Computed values

## Cd3TeO6 (space group R3, No. 146)
HSE results
calculated E_gap: 2.3 eV

## Pb2IBr2Cl (space group Pmn2_1, No. 31)
r2SCAN+rVV10, averaged at 300 K results
direction-averaged hole mass: 1.28 m0

## CaHgCl4 (space group P2_1/c, No. 14)
r2SCAN+rVV10 results
heat of formation: -1.8 eV/atom

## MgSb2O6 (space group P-31m, No. 162)
HSE results
calculated direct band gap: 4.33 eV
expt.: MgSb2O6 (P42/mnm): optical gap = 4.05 eV (the middle of three measurements from 3.86 to 4.3 eV, at an unstated temperature)

## Pd4Pt5In2Sn (space group P4/mmm)
r2SCAN, for the best-conducting or the mean polarisation results
remark: above a zero of ε1 at 0.89 eV that is too damped to count
energy of the lowest-lying plasmon mode for the most conducting or the mean polarization: 22.25 eV

## TiMo (010) (space group Cmmm, No. 65), 11.6 Å thick layer
r²SCAN results
mean nearest-neighbour distance: 2.667 Å
z_max − z_min of the slab's atomic positions: 9.350 Å
shortest interatomic contact: 2.664 Å

## A15 V3Ir
r²SCAN results
frequency of the lowest Γ-point optical mode (negative values denote imaginary frequencies): 138.8 1/cm

## TlLuS2 (space group R-3m, No. 166)
r²SCAN results
density: 7.35 g/cm^3
decomposition energy (negative if stable): -36 meV/atom
E_coh: 4.76 eV/atom

## SnF3 (space group R-3, No. 148)
r2SCAN+rVV10 with independent particles and HSE06's gap results
independent-particle electronic dielectric constant: 2.72
V_d: 24.8
difference in optical absorption threshold between polarizations: 0.20 eV
abs. coeff. (589 nm): 0.00 per μm

## ceria (CeO2)
HSE results
calculated smallest direct gap: 3.743 eV
expt.: smallest direct gap = 3.27 eV (cubic fluorite, powder, UV-vis absorption)

## CsAu3Se2 (space group P-3m1, No. 164)
PET-OMat-S (machine-learned potential) results
heat of formation: -0.5 eV/atom

## Cd2PI (space group Pna21)
r²SCAN results
heat of formation: -0.4 eV/atom

## Ni3Y2S2 (space group R-3m, No. 166), fixed Ni3In2S2 cell
GGA-PBEsol results
ρ(300 K): 31 uOhm cm

## BeP2O5F2 (space group I2_13, No. 199)
r²SCAN results
density: 1.11 g/cm^3
decomposition energy (negative if stable): 8 meV/atom
E_coh: 5.27 eV/atom

## antifluorite Rb2S (space group Fm-3m), +2.25% uniaxial strain along [001]
rSCAN results
calculated smallest direct gap: 2.557 eV

## TaNi6Al (space group P4/mmm, No. 123)
r²SCAN results
decomposition energy (negative if stable): -14 meV/atom
DOS at the Fermi level: 0.13 per eV per atom